MgCu$_{2}$O$_{4}$ (Fd-3m), pH: 7 by a Pourbaix diagram (r2SCAN, with tabulated energies of ions and oxides) => Gibbs free energy relative to the stable Pourbaix phases at 1.23 V and pH 7 0.14 eV/atom, fraction of non-O, non-H atoms dissolved or released as gas at pH 7 and 1.23 V 33 %, Pilling–Bedworth ratio for the O-containing solids formed at pH 7 and 1.23 V 0.6
Hf$_{3}$Te$_{2}$S$_{2}$Br$_{4}$ (P2/m), pH: 7 by a Pourbaix diagram (r2SCAN+rVV10, with tabulated energies of ions and oxides) => Gibbs free energy relative to the stable Pourbaix phases at 1.23 V and pH 7 3.63 eV/atom, fraction of non-O, non-H atoms dissolved or released as gas at pH 7 and 1.23 V 73 %, Pilling–Bedworth ratio for the O-containing solids formed at pH 7 and 1.23 V 0.3
V$_{2}$O$_{5}$ (C2/c), pH: 7 by a Pourbaix diagram (r2SCAN+rVV10, with tabulated energies of ions and oxides) => Gibbs free energy relative to the stable Pourbaix phases at 1.23 V and pH 7 0.10 eV/atom, fraction of non-O, non-H atoms dissolved or released as gas at pH 7 and 1.23 V 100 %, Pilling–Bedworth ratio for the O-containing solids formed at pH 7 and 1.23 V 0.0
RbAuBr3 (C2/m), pH: 7 by a Pourbaix diagram (r2SCAN+rVV10, with tabulated energies of ions and oxides) => Gibbs free energy relative to the stable Pourbaix phases at 1.23 V and pH 7 0.33 eV/atom, fraction of non-O, non-H atoms dissolved or released as gas at pH 7 and 1.23 V 80 %, Pilling–Bedworth ratio for the O-containing solids formed at pH 7 and 1.23 V 0.0